In1 O8 P2 Y1 (I$\bar{4}$m2, tetragonal) by an optimally tuned hybrid with spin-orbit coupling → calculated electronic band gap 6.81 eV
LiTlO2 (P3m1) by r2SCAN meta-GGA → calculated electronic band gap 1.29 eV
Cu1 Ir3 Si4 Zr2 (P$\bar{4}$m2, tetragonal), ε$_{biax}$ = +1% in the (001) plane by HSE06 hybrid DFT → calculated electronic band gap 0.00 eV
Cu1 Nd1 S3 Sr1 (Pnma, orthorhombic) by r2SCAN meta-GGA (remark: 4f levels left out) → calculated electronic band gap 1.42 eV; vs measured: band gap 1.94 eV (powder, diffuse reflectance)
KYP2O6 (C2/c) by HSE06 hybrid DFT → calculated electronic band gap 6.02 eV
O2 V1 (Cmcm, orthorhombic), ε$_{biax}$ = +1.5% in the (001) plane by r2SCAN meta-GGA → calculated electronic band gap 0.00 eV; vs measured: unstrained O2 V1 (monoclinic, P21/c): optical gap 0.62 eV (semiconducting phase, just below the 340 K transition, optical measurements)
Ni5 Sn1 (C2/m, monoclinic) by r2SCAN meta-GGA → calculated electronic band gap 0.00 eV
MgZr3Tc2 (Fd-3m) by r2SCAN meta-GGA → calculated electronic band gap 0.00 eV
Cd1 F2 Na2 O1 (I4/mmm, tetragonal) by HSE06 hybrid DFT → calculated electronic band gap 2.03 eV
rhombohedral SmOF by r2SCAN meta-GGA (remark: 4f levels left out) → calculated electronic band gap 5.14 eV
Cu12 Zr1 (I4/mmm, tetragonal) by r2SCAN meta-GGA → calculated electronic band gap 0.00 eV
In1 Li1 S1 Se1 (R3m, rhombohedral) by HSE06 hybrid DFT → calculated electronic band gap 1.88 eV